Measured properties

When ScRh3 (Pm-3m, 4 atoms per cell, diffraction) is measured, the unit cell volume is 59.73 Å³, or 14.93 Å³ per atom. When SrFe12O19 (magnetoplumbite (M-type), P63/mmc, 64 atoms per cell, 298 K) is measured, the unit cell volume is 690.8 Å³, or 10.79 Å³ per atom. When Te2Os (Pa-3, 12 atoms per cell, diffraction) is measured, the unit cell volume is 258.4 Å³, or 21.53 Å³ per atom. Researchers measured PtC5N3H9I2 (Pca21, Z = 4, 150 K, diffraction) and found that its unit cell volume is 1016 Å³, or 12.70 Å³ per atom. Researchers measured CsBe2F5 (P4132, Z = 4, diffraction) and found that its unit cell volume is 499.8 Å³, or 15.62 Å³ per atom. Researchers measured SmTl (CsCl type, Pm-3m, 2 atoms per cell, 298 K) and found that its unit cell volume is 55.44 Å³, or 27.72 Å³ per atom. Researchers measured CeSi (Pnma, 8 atoms per cell, diffraction) and found that its unit cell volume is 195.4 Å³, or 24.42 Å³ per atom. When Ba3W2O9 (Cs3Tl2Cl9 type, R-3c, hexagonal axes, 84 atoms per cell, neutron powder diffraction) is measured, the unit cell volume is 1244 Å³, or 14.81 Å³ per atom.